First-principles data

MgPd2 (space group Pnma) by r²SCAN (remark: without LO-TO splitting) -> highest Γ-point phonon frequency 286 cm-1
lanthanum ruthenium telluride (La3RuTe) (space group C2/m, monoclinic) by GGA-PBEsol (remark: without LO-TO splitting) -> highest Γ-point phonon frequency 155 cm-1
Sr-Ni-Sn compound SrNiSn3 (space group I4mm, tetragonal) by r²SCAN (remark: without LO-TO splitting) -> highest Γ-point phonon frequency 216 cm-1
magnesium silver tin sulfide (MgAg2SnS4) (space group P-42m, tetragonal), biaxially strained by -2% in the (001) plane by r²SCAN (remark: without LO-TO splitting) -> highest Γ-point phonon frequency 362 cm-1
InGa2P3 (space group I-4m2), +1.2% biaxial strain in the (001) plane by GFN1-xTB (tight binding) (remark: without LO-TO splitting) -> highest Γ-point phonon frequency 341 cm-1
Ta2NbWRu2 (space group Cmmm), at 20 GPa by MACE-MPA-0 (machine-learned potential) (remark: without LO-TO splitting) -> highest Γ-point phonon frequency 252 cm-1
MgCd2S2Se (space group Imm2, orthorhombic), 2 GPa by GGA-PBEsol (remark: without LO-TO splitting) -> highest Γ-point phonon frequency 355 cm-1
zinc molybdenum nitride (ZnMoN2) (space group P63mc, hexagonal), biaxially strained by +3% in the (10-10) plane by r²SCAN (remark: without LO-TO splitting) -> highest Γ-point phonon frequency 787 cm-1
wolframite-type ScTaO4 (space group P2/c) by r²SCAN (remark: without LO-TO splitting) -> highest Γ-point phonon frequency 828 cm-1
Mg3(BO3)(OH)2F (space group P21/m, monoclinic) by r2SCAN+rVV10 (remark: without LO-TO splitting) -> highest Γ-point phonon frequency 3838 cm-1
ordered Cd0.8Zn0.2Te (space group R3m, rhombohedral) by r2SCAN+rVV10 (remark: without LO-TO splitting) -> highest Γ-point phonon frequency 185 cm-1
CuNiV4O12 (space group C2) by r2SCAN+U (remark: without LO-TO splitting) -> highest Γ-point phonon frequency 972 cm-1
LaBiRuAlO6 (space group R3, rhombohedral) by GGA-PBEsol (remark: without LO-TO splitting) -> highest Γ-point phonon frequency 705 cm-1
SrI2 (space group Pnma) by r2SCAN+rVV10 (remark: without LO-TO splitting) -> highest Γ-point phonon frequency 138 cm-1
ordered HgS0.375Se0.125Te0.5 (space group P3m1, trigonal) by GGA-PBEsol (remark: without LO-TO splitting) -> highest Γ-point phonon frequency 250 cm-1
NiAs-type NbS (space group P63/mmc) by MACE-MPA-0 (machine-learned potential) (remark: without LO-TO splitting) -> highest Γ-point phonon frequency 382 cm-1
platinum silver silicide (Pt5AgSi) (space group P4/mmm, tetragonal) by r²SCAN (remark: without LO-TO splitting) -> highest Γ-point phonon frequency 377 cm-1
Zn2SnGeN4 (space group I-4), +0.5% uniaxial strain along [001] by r²SCAN (remark: without LO-TO splitting) -> highest Γ-point phonon frequency 719 cm-1
LaWF6 (space group Fm-3m), on the lattice of ScWF6 by SevenNet-0 (machine-learned potential) (remark: without LO-TO splitting) -> highest Γ-point phonon frequency 942 cm-1
CO2 (space group P42/mnm), at 6 GPa by HSE06+D3 (remark: without LO-TO splitting) -> highest Γ-point phonon frequency 2447 cm-1 [measured: CO2 (alpha-CO2 (cubic), Pa-3): highest zone-centre phonon = 2344 cm⁻¹ (film, 65 K, infrared transmission spectroscopy)]
magnesium zinc sulfide (MgZn2S3) (space group P3m1, trigonal) by GGA-PBEsol (remark: without LO-TO splitting) -> highest Γ-point phonon frequency 379 cm-1
RuGe3O8 (space group Immm, orthorhombic) by SevenNet-l3i5 (machine-learned potential) (remark: without LO-TO splitting) -> highest Γ-point phonon frequency 765 cm-1
Sc-Hf-Ir compound Sc2HfIr2 (space group P-3m1, trigonal), [11-20] axis strained uniaxially by +2.25% by PET-MAD-S 1.6 (machine-learned potential) (remark: without LO-TO splitting) -> highest Γ-point phonon frequency 250 cm-1
Sr-Cu-Ga compound SrCu2Ga2 (space group P4/nmm, tetragonal) by HSE06 (remark: without LO-TO splitting) -> highest Γ-point phonon frequency 198 cm-1
Y-Ni-Cu compound Y3Ni2Cu (space group P4/mmm, tetragonal) by PET-OMat-S (machine-learned potential) (remark: without LO-TO splitting) -> highest Γ-point phonon frequency 171 cm-1
RbAsO2 (space group Pbcm, orthorhombic) by r²SCAN (remark: without LO-TO splitting) -> highest Γ-point phonon frequency 845 cm-1
Ti-Pt compound Ti2Pt3 (space group C2/m, monoclinic) by r²SCAN (remark: without LO-TO splitting) -> highest Γ-point phonon frequency 283 cm-1
zirconium iridium phosphide (ZrIrP) (space group P-62m, hexagonal) by GGA-PBEsol (remark: without LO-TO splitting) -> highest Γ-point phonon frequency 373 cm-1
osmium ruthenium iron phosphide (OsRuFe2P8) (space group C2/m, monoclinic), [001] axis strained uniaxially by +1% by r²SCAN (remark: without LO-TO splitting) -> highest Γ-point phonon frequency 500 cm-1
Zr-Zn-In compound ZrZnIn2 (space group P4/mmm, tetragonal), 1.5 GPa by HSE06 (remark: without LO-TO splitting) -> highest Γ-point phonon frequency 213 cm-1
silver copper sulfide (Ag3CuS2) (space group I41/a, tetragonal) by r²SCAN (remark: without LO-TO splitting) -> highest Γ-point phonon frequency 376 cm-1
Ti-Ir-Ni-Al compound Ti3Ir2NiAl3 (space group P-62m, hexagonal), biaxially strained by +3% in the (0001) plane by r²SCAN (remark: without LO-TO splitting) -> highest Γ-point phonon frequency 346 cm-1